[mBJ] ZnGeN2 (zinc germanium nitride) in No. 166, -2.4% biaxial strain in the (0001) plane (remark: doubtful): hole effective mass mh* harmonically averaged over directions = 0.691 m0
[PBEsol with the coupling to phonons] Al2MgSi2 in No. 164: electronic specific heat coefficient γ = 3.21 mJ/(mol K²)
[DFT-LDA] F2IRb in No. 12: magnetic moment = 0.00 μB/atom
[DFT (PBE)] AlTa in No. 123: electronic DOS in a window of about ±0.2 eV centered on the Fermi energy = 0.388 states/eV per atom, mean magnitude of the group velocity on the Fermi surface = 5.980 10⁵ m/s, unscreened plasma energy averaged over polarisation directions = 5.308 eV, ab-plane unscreened plasma frequency = 4.679 eV, intraband plasma frequency ωp (E ∥ c) = 6.381 eV, product of resistivity and electron mean free path, averaged over directions = 12.90 10⁻¹⁶ Ω m²
[r2SCAN, averaged at 300 K] ThWO4(TeO3) in P21/c: average effective mass of holes = 1.45 m0
[r2SCAN meta-GGA] Cs2F6HgRb in No. 225: calculated density = 5.02 g/cm^3, crystal binding energy relative to isolated atoms = 3.12 eV per atom
[PBE] type-A NiSi2/Si interface with 2/3 ML of B in plane 0 and a doping concentration of 3 × 10²⁰ cm⁻³: work of separation (WoS) = 2.43 J m⁻², Fermi-level penetration into the slab's own bands = 0.00 eV, log₁₀ ρc,n = -8.86 Ω cm², log10 of the p-type specific contact resistivity = -9.08 Ω cm²
[r2SCAN+rVV10] AgMn2Se3 in No. 9: magnetic moment = 1.50 μB/atom
[DFT (PBEsol)] PTeTh in No. 129: electronic DOS in a window of about ±0.4 eV centered on the Fermi energy = 0.266 states/eV per atom
[PET-OMAD-S (machine-learned potential)] Al6TaTi in No. 65: Voigt–Reuss–Hill shear modulus = 88.02 GPa, VRH Young's modulus = 209.7 GPa, highest Gamma-point phonon wavenumber of the calculated cell = 370.7 1/cm, energy relative to the composition-weighted average of TiAl3 and TaAl3 in their I4/mmm forms = -5.207 meV per atom, Poisson's ratio (Voigt–Reuss–Hill average) = 0.191, longitudinal wave velocity of the polycrystalline aggregate = 6.654 km s⁻¹
[r2SCAN meta-GGA] BiNi3 in No. 194: site magnetic moment (max.) = 0.45 Bohr magnetons, saturation magnetisation μ_0M_s = 0.27 T, Fermi-level spin polarization magnitude = 46 %, min(E_non-FM) − EFM = 5 meV per magnetic atom
[r2SCAN meta-GGA] C2HgMgO6 in No. 148: formation enthalpy = -1.63 eV per atom
[r2SCAN+rVV10] Sb2S3 (antimony sulfide) in No. 166: average volume per atom = 24.4 A^3/atom; vs experiment: Sb2S3 (Pnma): volume = 24.25 Å³/atom (173 K, diffraction)
[r2SCAN+rVV10] CuLaPt2Se4 in No. 131: average volume per atom = 21.7 A^3/atom
[PBEsol+DMFT at 600 K, paramagnetic] YCrO3 (yttrium chromite) in No. 161, double counting: following, kelvin: 600: DMFT band gap in the paramagnetic phase = 2.6 eV, DMFT long-time local moment along one axis in the paramagnetic state, maximum over sites = 2.9 Bohr magnetons, max. local √⟨m_z²⟩ (DMFT) = 3.03 Bohr magnetons
[rev-vdW-DF2] WC-type molybdenum phosphide, (11-20) surface, 8.0 Å film (remark: doubtful: it includes the strain energy of another functional's geometry): E_surf = 2.76 J m⁻²